Simulation summary

monoclinic ordered In<sub>0.5</sub>Al<sub>0.25</sub>Ga<sub>0.25</sub>S in Cm
functional: r2SCAN
harmonic mean of the directional hole effective masses: 0.569 m_0
highest Γ-point phonon frequency of the simulation cell: 465.8 1/cm
mixing energy relative to InAlS<sub>2</sub> and InGaS<sub>2</sub> in the Ima2 structure: 1.939 meV/atom

NbRu in Immm, (123) surface
functional: r2SCAN
electron work function: 4.43 eV

tetragonal CrPdAu<sub>2</sub> in P4/mmm
functional: r2SCAN
remark: metallic, and in good metals electrons carry most of the heat
K/G: 3.78
longitudinal wave velocity: 3.75 km s⁻¹
transverse speed of sound: 1.66 km s⁻¹
average sound velocity: 1.87 km s⁻¹
Debye temp.: 220 K
κ<sub>L</sub>,min: 0.61 W m-1 K-1

orthorhombic Zn(OH)<sub>2</sub> (zinc hydroxide) in P2<sub>1</sub>2<sub>1</sub>2<sub>1</sub>
functional: r2SCAN
average volume per atom: 10.5 Å^3/atom
measured: volume 10.72 Å³/atom (298 K, diffraction)

TiAlN<sub>2</sub>(001) [rock salt (100)] on a Bi<sub>2</sub>O<sub>2</sub>Se(103) substrate
functional: r2SCAN+rVV10
shortest nearest-neighbour distance across the interface: 1.80 Å

orthorhombic Ba<sub>7</sub>Mg<sub>2</sub>Au<sub>2</sub> in Cmmm
functional: r2SCAN
net magnetization: 0.004 T
spin polarisation P(E<sub>F</sub>): 11 %

LaNpF6 in Amm2
functional: r2SCAN+U
E above hull: 47 meV/atom
ρ<sub>calc</sub>: 7.49 g cm⁻³

Mn<sub>3</sub>Ga(001) on an InGaP<sub>2</sub>(100) [zincblende (110)] substrate
functional: r2SCAN+rVV10
shortest nearest-neighbour distance across the interface: 2.34 Å
interfacial dipole: -0.51 eV

orthorhombic RuIrO<sub>5</sub> in C222<sub>1</sub>
functional: r2SCAN+U+rVV10
net magnetization: 0.00 μ_B/atom

orthorhombic ordered Mg<sub>1.5</sub>Zn<sub>4.5</sub>Pd in Immm
functional: r2SCAN
ρλ along the worst axis: 16.1 ×10⁻¹⁶ Ω m²

CaMg<sub>2</sub>Bi<sub>2</sub>(0001) on an InAs(110) substrate
functional: r2SCAN+rVV10
W<sub>sep</sub>: 0.73 J m-2
shortest nearest-neighbour distance across the interface: 2.56 Å

Cr2Co in Fd-3m, -1.5% biaxial strain in the (111) plane, other dimensions held
functional: mBEEF
E(ε) − E(0): 9.357 meV/atom
average in-plane normal stress (+ tensile, − compressive): -9.267 GPa

tetragonal Ag<sub>2</sub>GaBO<sub>4</sub> in I-4
functional: r2SCAN
Frohlich constant for electrons: 1.25
electron polaron binding energy: 69 meV
electron-polaron mass m<sub>pol</sub>: 0.40 m_0
average energy of the polar longitudinal-optic modes: 55 meV

tetragonal Sc<sub>2</sub>VIr<sub>5</sub>B<sub>2</sub> in P4/mbm, (100) slab, top layer B, then Ir
functional: r2SCAN
electron work function: 5.05 eV

tetragonal LaPtGa<sub>3</sub> in I4mm
functional: vdW-DF2
average volume per atom: 22.6 Å^3/atom

orthorhombic CsCuNpTe<sub>3</sub> in Cmcm
functional: r2SCAN+rVV10
average volume of cesium atoms by Bader partitioning: 38.3 Å³
average volume of copper atoms by Bader partitioning: 16.5 Å³
average volume of neptunium atoms by Bader partitioning: 21.7 Å³
average volume of tellurium atoms by Bader partitioning: 43.5 Å³

4H-silicon carbide, Mn interstitial
functional: r2SCAN with HSE06 band edges
remark: further charges may be stable
PL FWHM (300 K, electron capture, initial charge +2): 0.40 eV

monoclinic lanthanum oxyorthosilicate, O 1s core level, reference: IrO2, in space group 136
functional: r2SCAN
binding energy relative to the valence band maximum: 528.14 eV
BE shift: -1.86 eV
initial-state BE shift: -3.84 eV
final-state screening contribution to the chemical shift: 1.98 eV

monoclinic CeMnO(AsO<sub>4</sub>) in C2/c
functional: r2SCAN+U
average volume per atom: 17.0 Å^3/atom

orthorhombic Mg<sub>2</sub>CuZn<sub>2</sub> in Pmmn
functional: r2SCAN
DOS at the Fermi level: 0.27 per eV per atom

monoclinic BaW<sub>2</sub>TeO<sub>9</sub> in P2<sub>1</sub>, La dopant on a Ba site
functional: HSE06
remark: further charges may be stable
(+/0) donor level above the valence band: 3.89 eV
donor ionization energy (+/0): 0.72 eV

HfFeNiSi2 in I-4m2, (100) surface, 7.4 Å film
functional: HSE06
calculated bandgap: 0.00 eV

orthorhombic K<sub>2</sub>PtS<sub>2</sub> in Cmc2<sub>1</sub>, pressurized to 4 GPa
functional: MACE-MPA-0 (machine-learned potential)
average volume per atom: 23.2 Å^3/atom
measured: K2PtS2 (Immm) at ambient pressure: volume 23.82 Å³/atom (diffraction)

cubic CaMgAl<sub>4</sub> in F-43m
functional: r2SCAN
ρ<sub>calc</sub>: 2.39 g cm⁻³
E<sub>compound</sub> − E<sub>competing</sub> phases: 25 meV/atom
cohesive energy per atom: 3.19 eV atom⁻¹
density of states at the Fermi level: 0.41 per eV per atom

tetragonal Nb<sub>3</sub>Mo<sub>4</sub> in I4/mmm
functional: r2SCAN
elastic shear modulus: 87.1 GPa
tensile modulus: 232 GPa
transverse contraction ratio: 0.33
ρ<sub>calc</sub>: 9.50 g cm⁻³
bulk modulus under hydrostatic loading: 231 GPa
universal elastic anisotropy (A<sub>U</sub>): 0.71

orthorhombic PdGeS in Pca2<sub>1</sub>, T/K = 300
functional: r2SCAN
phonon thermal conductivity in the a direction inside one 100 nm grain: 8.4 W m-1 K-1
lattice contribution to the thermal conductivity along b within one grain of size 100 nm: 6.7 W m-1 K-1
lattice thermal conductivity along the c axis within a single 100 nm grain: 9.4 W m-1 K-1

Hg2P2Se6 in C2/c, O on Se's site, site 8f at 0.21 0.11 0.16, in the growth that favours it most
functional: r2SCAN+rVV10 with HSE06 band edges
defect formation energy of the +2 charge state for E<sub>F</sub> at the valence band edge: 0.71 eV
defect formation energy of the 0 charge state for E<sub>F</sub> at the valence band edge: 0.70 eV
defect formation energy of the -1 charge state for E<sub>F</sub> at the valence band edge: 2.67 eV
defect formation energy of the -2 charge state for E<sub>F</sub> at the valence band edge: 4.17 eV

monoclinic K<sub>2</sub>SnS<sub>2</sub> in P2<sub>1</sub>/c
functional: r2SCAN+rVV10
E above hull: 60 meV/atom
cohesive energy per atom: 3.37 eV atom⁻¹
ρ<sub>calc</sub>: 2.83 g cm⁻³
formation energy with SOC: -1.074 eV atom⁻¹

orthorhombic Rh<sub>3</sub>Zn<sub>2</sub>Ge in Cmmm
functional: r2SCAN
imaginary dielectric function ε<sub>2</sub> (interband only) at 3 eV: 13
imaginary dielectric function ε<sub>2</sub> (interband only) at 5 eV: 5.1

hexagonal NbSi<sub>2</sub>N<sub>4</sub> in P6<sub>3</sub>/mmc
functional: r2SCAN
maximum atomic magnetic moment μ<sub>max</sub>: 0.37 μ_B
net magnetization: 0.00 T
ferromagnetic stabilization energy relative to the lowest competing magnetic order: -4 meV per magnetic atom

orthorhombic SrPt<sub>2</sub>AuO<sub>6</sub> in Cmmm
functional: r2SCAN
average volume per atom: 12.8 Å^3/atom

rutile tin dioxide in P4<sub>2</sub>/mnm, defect pair of a F dopant on an O site and a vacancy on the Sn sublattice
functional: r2SCAN
remark: the host may rearrange around F_O–v_Sn(+1); the host may rearrange around F_O–v_Sn(0); F_O–v_Sn can rearrange into a lower defect
(+/0) donor level above the valence band: 0.75 eV